First-principles data

formula & symmetry & system & method & remark & result & experiment \\
\hline
(Ba0.65Ca0.35)2CuO3 & Immm & random solid solution & HSE06 & - & calculated band gap Eg 2.72 eV & - \\
FeTaO4 & P2/c & - & r2SCAN+U & - & magnetization M 0.00 μB/atom & - \\
monoclinic K2SnHfSe4 & P2/m & - & SevenNet-l3i5 (machine-learned potential) & - & volume 29.1 A^3/atom & - \\
rhombohedral Ba12PdAu6 & R-3 & - & r2SCAN & - & density of states at the Fermi energy including spin-orbit interaction 0.83 per eV per atom & - \\
Zn2PN3 & Cmc21 & -1.2% uniaxial strain along [100] & HSE06 & - & lattice parameter a 9.249 Å; lattice constant b 5.485 Å; unit-cell edge length c 4.932 Å; ρ 5.410 g/cm3; mean NN distance 1.750 Å; shortest P–neighbor distance in the first coordination shell 1.604 Å & Zn2PN3 (Cmc21): a = 9.418, b = 5.44, c = 4.948 Å (powder X-ray diffraction, on the paper's own axes) \\
Ba3SnS4 & Pmm2 & at 8 GPa & SG4 & doubtful & direction-averaged optical dielectric constant 8.127; long-wavelength refractive index n∞ averaged over polarisation directions 2.851 & - \\
trigonal SrMg2F6 & P-31m & at 300 K & r2SCAN & - & median mean free path of heat-carrying phonons 20 nm; κ-weighted median phonon speed 3.1 km s⁻¹; median relaxation time of heat-carrying phonons 5.9 ps & - \\
monoclinic C7H4BrN3O2 & P21/c & - & r2SCAN+rVV10 & - & hole eff. mass (12° from a) 0.79 mₑ; hole effective mass at 12° from the normal to the ab plane 3.3 mₑ; m*h,b 11 mₑ & - \\